Simulation summary

According to r²SCAN, Pt2PdGa (space group Fmmm) has an energy above the convex hull of 2 meV/atom, a cohesive energy per atom of 5.06 eV/atom, a DOS at E$_{F}$ of 0.57 per eV per atom, a band-structure Sommerfeld coefficient γ$_{band}$ of 5.36 mJ/(mol K²), a theoretical density of 15.8 g/cm3 and a formation energy with SOC of -0.464 eV/atom.
At the r²SCAN+rVV10 level, La2Br5 (space group P21/m) shows a molar heat capacity at constant volume at 50 K of 86.8 J/(mol K), a molar heat capacity at constant volume at 100 K of 141.4 J/(mol K), a molar heat capacity at constant volume at 200 K of 165.2 J/(mol K), a molar heat capacity at constant volume at 298 K of 170.1 J/(mol K), a molar heat capacity at constant volume at 600 K of 173.6 J/(mol K) and a molar heat capacity at constant volume at 1000 K of 174.3 J/(mol K).
At the r²SCAN level, TiAgZn2 (space group Fm-3m) shows an energy above the convex hull of 136 meV/atom, a cohesive energy per atom of 2.71 eV/atom, a DOS at E$_{F}$ of 0.39 per eV per atom, a band-structure Sommerfeld coefficient γ$_{band}$ of 3.72 mJ/(mol K²) and a theoretical density of 7.80 g/cm3.
According to r²SCAN, AsCHfNb (space group P6$_{3}$mc) has an energy above the convex hull of 0.0 meV/atom, a cohesive energy per atom of 6.77 eV/atom, a DOS at E$_{F}$ of 0.16 per eV per atom, a band-structure Sommerfeld coefficient γ$_{band}$ of 1.52 mJ/(mol K²), a theoretical density of 9.92 g/cm3 and a formation energy with SOC of -0.953 eV/atom.
According to r²SCAN, monoclinic Cu$_{6}$Sn$_{5}$ has a molar heat capacity at constant volume at 50 K of 114 J/(mol K), a molar heat capacity at constant volume at 100 K of 208 J/(mol K), a molar heat capacity at constant volume at 200 K of 254 J/(mol K), a molar heat capacity at constant volume at 298 K of 265 J/(mol K), a molar heat capacity at constant volume at 600 K of 272 J/(mol K) and a molar heat capacity at constant volume at 1000 K of 274 J/(mol K). Experiment gives it a heat capacity of 278.9 J/(mol K) (polycrystal, 295 K, differential scanning calorimetry).
At the PBEsol+DMFT level, Zr3NbIn2C2 (space group P3m1) shows an electronic specific heat coefficient of 7.056 mJ/(mol K²).
According to r²SCAN, GaSi$_{2}$Y$_{2}$ (space group P4/mbm) has an energy above the convex hull of 66 meV/atom, a cohesive energy per atom of 4.82 eV/atom, a DOS at E$_{F}$ of 0.34 per eV per atom, a band-structure Sommerfeld coefficient γ$_{band}$ of 4.00 mJ/(mol K²) and a theoretical density of 4.91 g/cm3.
According to r²SCAN, AgCa$_{2}$Ge$_{4}$Pd$_{3}$ (space group P$\bar{4}$m2) has an energy above the convex hull of 61 meV/atom, a cohesive energy per atom of 4.06 eV/atom, a DOS at E$_{F}$ of 0.44 per eV per atom, a band-structure Sommerfeld coefficient γ$_{band}$ of 10.4 mJ/(mol K²) and a theoretical density of 6.90 g/cm3.
At the a learned potential, harmonic, at constant volume, without any electrons' part, on a structure that the potential relaxed and DFT didn't level, ordered Ta$_{0.5}$Nb$_{2.5}$Sn (space group P$\bar{4}$m2) shows a lattice specific heat C$_{v}$ at 298 K (harmonic phonons, ML potential) of 95.6 J/(mol K).
At the a learned potential, harmonic, at constant volume, without any electrons' part, on a structure that the potential relaxed and DFT didn't level, rutile GeO$_{2}$ shows a lattice specific heat C$_{v}$ at 298 K (harmonic phonons, ML potential) of 49.2 J/(mol K). In experiments on it, the heat capacity is 50.166 J/(mol K) (tetragonal, 298 K).
According to PBEsol+DMFT, CoRu (space group P$\bar{3}$m1) has an electronic specific heat coefficient of 29.92 mJ/(mol K²).
At the r²SCAN+rVV10 level, AgRhTe$_{4}$ (space group P2/m) shows an energy above the convex hull of 29 meV/atom, a cohesive energy per atom of 3.41 eV/atom, a DOS at E$_{F}$ of 0.33 per eV per atom, a band-structure Sommerfeld coefficient γ$_{band}$ of 4.74 mJ/(mol K²), a theoretical density of 7.62 g/cm3 and a formation energy with SOC of -0.240 eV/atom.
At the r²SCAN level, MoNi$_{6}$Sc (space group Pmm2) shows an energy above the convex hull of 24 meV/atom, a cohesive energy per atom of 4.90 eV/atom, a DOS at E$_{F}$ of 0.73 per eV per atom, a band-structure Sommerfeld coefficient γ$_{band}$ of 13.76 mJ/(mol K²) and a theoretical density of 8.56 g/cm3.
According to r²SCAN, Co$_{2}$Si$_{3}$Y$_{3}$ (space group Cmcm) has an energy above the convex hull of 22 meV/atom, a cohesive energy per atom of 5.21 eV/atom, a DOS at E$_{F}$ of 0.32 per eV per atom, a band-structure Sommerfeld coefficient γ$_{band}$ of 6.08 mJ/(mol K²) and a theoretical density of 5.33 g/cm3.
At the r²SCAN+rVV10 level, monoclinic Fe$_{3}$Se$_{4}$ shows a phonon contribution to the entropy (T = 50 K) of 31.5 J/(mol K), a phonon contribution to the entropy (T = 100 K) of 96.6 J/(mol K), a phonon contribution to the entropy (T = 200 K) of 196.7 J/(mol K), a phonon contribution to the entropy (T = 298 K) of 261.8 J/(mol K), a phonon contribution to the entropy (T = 600 K) of 381.5 J/(mol K) and a phonon contribution to the entropy (T = 1000 K) of 469.7 J/(mol K). As measured, it has a standard entropy of 279.8 J/(mol K) (298.15 K, assessed value quoted in a review).
According to r²SCAN, L21 InPd$_{2}$Zr has an energy above the convex hull of 0.0 meV/atom, a cohesive energy per atom of 4.82 eV/atom, a DOS at E$_{F}$ of 0.65 per eV per atom, a band-structure Sommerfeld coefficient γ$_{band}$ of 6.16 mJ/(mol K²) and a theoretical density of 9.76 g/cm3.